First-principles data

r²SCAN predicts that LiBiPd2O4 (P4/nmm, No. 129) (at 300 K) has a phonon frequency at which cumulative κ_lat reaches 50% of the total of 39 1/cm and a phonon frequency at which cumulative κ_lat reaches 90% of the total of 140 1/cm.

r2SCAN+U+rVV10 gives BiCo2GaO5 (P21/c, No. 14) a ρ_calc of 6.75 g/cc and an E_hull (compound itself excluded from the hull) of 69 meV/atom.

r2SCAN+rVV10 predicts that SrAs2S4 (P1, No. 1) has a shortest As–S bond length of 2.16 Å and a shortest Sr–S bond length of 2.92 Å.

r2SCAN+rVV10 predicts that amorphous 37.9B2O3–62.1CaO (mol%) (remark: a learned potential made the glass; this method failed its lab check; its conductivities tend to be low) has an Allen-Feldman thermal conductivity at 300 K of 0.735 W/m-K and a thermal diffusivity α at 300 K of 0.340 mm²/s.

r2SCAN+rVV10 predicts that amorphous 62.4ZrO2–15.6La2O3–22TiO2 (mol%) (remark: a learned potential made the glass; this method failed its lab check; its conductivities tend to be low) has a kAF (T = 100 K) of 0.423 W/m-K, a kAF (T = 150 K) of 0.599 W/m-K, a kAF (T = 200 K) of 0.725 W/m-K, a kAF (T = 250 K) of 0.813 W/m-K, a kAF (T = 400 K) of 0.949 W/m-K and a kAF (T = 500 K) of 0.990 W/m-K.

r2SCAN+rVV10 predicts that Rb2AuCdO (P21/m, No. 11) has a 450 nm reflectance of 26 %, a 550 nm reflectance of 28 %, a 633 nm reflectance of 37 % and a 650 nm reflectance of 39 %.

r2SCAN+rVV10 predicts that Pm-3m MgPd(111) on P-3m1 CaZn2P2(0001) (remark: this method failed a lab check: work of separation) has a work of separation of 1.74 J/m^2.

r2SCAN+U gives Ni3Cr2O8 (C2221, No. 20) (at 600 K) a wavenumber below which modes carry 50% of the heat in a polycrystal with 100 nm grains of 82 1/cm and a wavenumber below which modes carry 90% of the heat in a polycrystal with 100 nm grains of 162 1/cm.

rMS-RPBEl predicts that ordered ZnSiP0.5SbAs0.5 (P1, No. 1) (P1 order with 50% unlike pairs) has a harmonic average of the effective mass of holes over crystal directions of 0.181 m_e.

r²SCAN predicts that the (10-10) face of C14 TaCo2 (P63/mmc, No. 194) (terminated by Ta2Co over 2 Co) has an outward relaxation of surface Ta atoms relative to the slab center of -0.17 Å and an outward relaxation of surface Co atoms relative to the slab center of 0.01 Å.

In experiments on BaZrO3 (cubic, Pm-3m), the density is 6.26 g/cm³ (theoretical density). r²SCAN gives BaZrO3 (R-3, No. 148) an energy above hull (E_hull) of 126 meV/atom, a cohesive energy of the solid of 6.72 eV per atom and a ρ_calc of 5.60 g/cc.

r2SCAN+rVV10 with HSE06 band edges predicts that WSe2/BiOI bilayer (remark: this method failed a lab check: barrier for holes) has a valence band lineup (BiOI measured from WSe2) of -1.562 eV.

r²SCAN predicts that the (11-2) face of CeHf3O8 (P-1, No. 2) has a VBM depth below vacuum of 6.89 eV.

r²SCAN predicts that La3Au2N (Cmcm, No. 63) has a 400–700 nm absorption cross section per volume of a sphere in water in the small-particle limit of 28 μm²/μm³ and a 700–1350 nm absorption cross section per volume of a sphere in water in the small-particle limit of 7.3 μm²/μm³.

When GeO2 (P42/mnm) is measured, a = 4.397, c = 2.862 Å (diffraction). r2SCAN0 predicts that rutile GeO2 (P42/mnm) has a cell length a of 4.370 Å and a c of 2.844 Å.

PET-OMat-S (machine-learned potential) gives ordered Cd0.75Zn0.25S0.75Te0.25 (P3m1, No. 156) a wavenumber of the lowest-lying optical phonon at the Brillouin zone centre (negative if imaginary) of 26.84 1/cm.

r²SCAN gives Fe4Co (I4/m) a wavelength of the dip in R(λ) of 390 nm and a dip reflectivity R_dip of 49 %.

HSE predicts that Ga9NAs8 (P31m, No. 157) (+0.8% biaxial strain in the (10-10) plane) has a computed energy gap of 0.28 eV.

r2SCAN+rVV10 gives (C2H6OS)(CH2Cl2) (P-1) an elastic stiffness constant C24 of -2.9 GPa, an elastic stiffness constant C25 of -0.7 GPa, an elastic stiffness constant C26 of -3.0 GPa, an elastic stiffness constant C34 of -1.6 GPa, an elastic stiffness constant C35 of 0.8 GPa and an elastic stiffness constant C36 of 0.7 GPa.

r²SCAN gives Pd14InSb (P4/mmm, No. 123) a bulk modulus B0 of 174 GPa.

r2SCAN+SOC gives FrAgCu2Se2 (C2/m, No. 12) an energy separation of the spin-split valence bands of 0.00 meV, a k-linear spin-splitting coefficient of the valence band of 0.00 eV Å, a magnitude of the conduction-band spin splitting of 0.00 meV and a SOC-induced spin-splitting parameter α (conduction band) of 0.00 eV Å.

r²SCAN gives LaNi2Sn2 (P21/m) a plasma energy of 4.13 eV, an rms band velocity at the Fermi level of 4.66 ×10⁵ m/s, an interconnect figure of merit ρλ of 14.1 ×10⁻¹⁶ Ω m², a min. plasma freq. of 3.44 eV, an ωp,max of 4.43 eV and a resistivity scaling figure of merit ρλ for the best axis of 12.1 ×10⁻¹⁶ Ω m².

GGA-PBEsol predicts that FeMnPt3Ni4 (Imm2, No. 44) has a cell volume per atom of 12.4 Å3/atom.

r2SCAN+rVV10 predicts that Pnma SrY2O4(100) on P42/mnm TiO2(110) has a work of separation of 0.859 J/m^2, a d_min (film–substrate) of 1.78 Å and a dipole potential step across the interface of -2.50 eV.

r²SCAN gives the (150) face of Ti2ZnN (Cmcm, No. 63) a work function φ of 3.72 eV.

r2SCAN+rVV10 with HSE06 band edges gives cubic LaCd(100) on cubic Cu3TaS4(100) (remark: this method failed a lab check: a barrier's change between two metals on one substrate) an n-type Schottky barrier of 0.95 eV and a p-type Schottky barrier of 1.89 eV.

HSE06+SOC predicts that PtGeSe4 (C2/m, No. 12) has a thermopower S (undoped, best-conducting direction, 600 K) of 618 μV/K, a thermopower S (undoped, best-conducting direction, 900 K) of 420 μV/K, a thermoelectric power of the undoped crystal along its second-best conducting axis at 600 K of -195 μV/K, a thermoelectric power of the undoped crystal along its second-best conducting axis at 900 K of -105 μV/K, a 600 K undoped thermopower along the axis of third-highest σ of -279 μV/K and a 900 K undoped thermopower along the axis of third-highest σ of -124 μV/K.

r2SCAN+rVV10 predicts that the (121) face of Ba3SiO (Imma, No. 74) (terminated by 2 Ba over Ba) (remark: The ionisation energy lies outside the usual range, so it may be wrong) has a computed energy gap at the surface of 0.17 eV.

GGA-PBEsol predicts that Zr4AuSnC2 (P-6m2) has a D(E) averaged from about 0.4 eV below to about 0.4 eV above EF of 0.522 states/eV per atom.

GGA-PBEsol gives ordered Zn0.5Cd0.5S0.5Se0.5 (Cm, No. 8) (at 1 GPa) a cell volume per atom of 23.1 Å3/atom.

r2SCAN+rVV10 gives amorphous Si0.66La0.34O1.198N0.421 (remark: a learned potential made the glass; this method failed its lab check; its conductivities tend to be low) a kAF (T = 600 K) of 0.821 W/m-K.

r2SCAN+rVV10 gives RbMnSe2 (I-4m2) a 400–700 nm absorption cross section per volume of a sphere in water in the small-particle limit of 4.0 μm²/μm³ and a 700–1350 nm absorption cross section per volume of a sphere in water in the small-particle limit of 22 μm²/μm³.